| crystal | space group | system | experiment | theory | remark | result |
|---|---|---|---|---|---|---|
| orthorhombic silver chromate | - | on the r2SCAN structure | band gap 1.75 eV (powder) | r2SCAN0 | - | calculated band gap 3.38 eV |
| trigonal CaYInCl6 | #163 | - | - | r2SCAN+rVV10 | - | volume 30.8 Å³ per atom |
| rhombohedral Ca3Sc2(SeO3)6 | #167 | at 300 K | - | r²SCAN | - | lattice thermal conductivity 1.6 W/(m K); isotopically pure lattice thermal conductivity 1.6 W/(m K); lattice thermal conductivity in 100 nm grains 1.3 W/(m K); lattice thermal diffusivity 0.75 mm²/s; isochoric heat capacity 2.14 MJ/(m³ K); heat capacity weighted anharmonic linewidth percent of frequency 2.7 |
| monoclinic La6Rh3Ag | #11 | - | - | r²SCAN | - | plasma frequency 1.62 eV; rms Fermi velocity 2.39 ×10⁵ m/s; resistivity times mean free path 49.0 ×10⁻¹⁶ Ω m²; lowest plasma frequency 1.34 eV; highest plasma frequency 1.91 eV; resistivity times mean free path along best axis 38.7 ×10⁻¹⁶ Ω m² |
| 3C-gallium phosphide | - | nearest-neighbor Mg(Ga)–H(i) pair | - | HSE | - | transition level above valence band (0/-2) 1.78 eV; transition level below conduction band (0/-2) 0.45 eV |
| monoclinic Al2BiSbTe4 | #10 | at 2 GPa | - | HSE | - | lowest optical phonon at the zone centre (negative if imaginary) -37.68 cm⁻¹ |
| monoclinic Y6SnAs2Te3 | #12 | - | - | r2SCAN+rVV10 | metallic, and in good metals electrons carry most of the heat | bulk over shear modulus 1.59; longitudinal sound speed 4.63 km/s; transverse sound speed 2.71 km/s; mean sound speed 3.00 km/s; Debye temperature 295 K; minimum lattice thermal conductivity 0.61 W/(m K) |
| orthorhombic MgAu2Zn3 | #71 | - | - | r²SCAN | - | mean Bader basin volume (Mg) 6.0 Å³; mean Bader basin volume (Au) 25.5 Å³; mean Bader basin volume (Zn) 14.8 Å³ |
| cubic Yb4As3 | - | - | - | r²SCAN | - | band centre from the Fermi level (filled shells, As 4p) -2.62 eV |
| monoclinic Zn2SiGeN4 | #7 | - | - | r2SCAN+D3(BJ)-ATM | - | mean electronic relative permittivity 5.102; long-wavelength refractive index (mean over directions) 2.259 |
| (001)-oriented orthorhombic GaTi2V2Se8 surface | #44 | outermost layer 2 Se, subsurface 2 Se and 2 Ti, from the bulk band edges | - | r²SCAN | - | surface electron affinity 5.12 eV |
| tetragonal Pd2Zn5 | #127 | - | - | r²SCAN | - | mean Bader charge (Pd) -0.60 e; mean Bader charge (Zn) 0.24 e |